We ran r²SCAN+rVV10 on K2ReCl4F2 in No. 139 and found that its volume is 22.7 Å³ per atom.
When Cs4InBr5 in No. 79 is calculated with r²SCAN+rVV10, the volume is 44.1 Å³ per atom.
We ran r²SCANh on Y2O2(O2) in No. 12 and found that its volume is 12.8 Å³ per atom. Measurements on Y2O2(O2) (P21/c) find a volume of 17.16 Å³/atom (diffraction).
When NiMn2(PO4)3 in C2 is calculated with r²SCAN+U, the volume is 11.6 Å³ per atom.